By experiment, one obtains for Na3MgP2HO8 (P-1, Z = 1, 293 K, diffraction) a unit cell volume of 163.7 Å³.
Measurements on YAsO4 (I41/amd, 24 atoms per cell, single crystal, single-crystal X-ray diffraction) yield a unit cell volume of 312.3 Å³.
Measurements on BiCuTeO (tetragonal layered, P4/nmm, 8 atoms per cell, XRD refinement) yield a unit cell volume of 155.2 Å³.
By experiment, one obtains for Cs2LiLaBr6 (elpasolite (cubic K2NaAlF6 type), Fm-3m, Z = 4, powder X-ray diffraction) a unit cell volume of 1435 Å³.
Measurements on Co2B (tetragonal, I4/mcm, 12 atoms per cell) yield a unit cell volume of 105.6 Å³.
By experiment, one obtains for Ce2I6O19 (Pnma, Z = 4, 193 K, diffraction) a unit cell volume of 1622 Å³.
By experiment, one obtains for PuRh3 (AuCu3 type, Pm-3m, Z = 1, polycrystal, 298 K, X-ray powder diffraction) a unit cell volume of 64.48 Å³.
By experiment, one obtains for PuRh3 (AuCu3 type, Pm-3m, 4 atoms per cell) a unit cell volume of 64.38 Å³.
By experiment, one obtains for Te3Pd13 (Fd-3m, 128 atoms per cell, diffraction) a unit cell volume of 2033 Å³.
By experiment, one obtains for NdReMoO8 (P21/c, Z = 4, diffraction) a unit cell volume of 740 Å³.
By experiment, one obtains for K2NaFeF6 (elpasolite, Fm-3m, Z = 4, X-ray diffraction) a unit cell volume of 576.6 Å³.
By experiment, one obtains for YB6 (Pm-3m, 7 atoms per cell, polycrystal) a unit cell volume of 69.03 Å³.
Measurements on ZnAg2P2O7 (P42/mnm, 48 atoms per cell, diffraction) yield a unit cell volume of 629.5 Å³.
By experiment, one obtains for CsCl (Pm-3m, 2 atoms per cell, diffraction) a unit cell volume of 69.68 Å³.
Measurements on Li4ZrF8 (Pnma, 52 atoms per cell, 293 K, diffraction) yield a unit cell volume of 521.5 Å³.
By experiment, one obtains for FeH9C2SN3ClO3 (P-1, 40 atoms per cell, 153 K, diffraction) a unit cell volume of 447.6 Å³.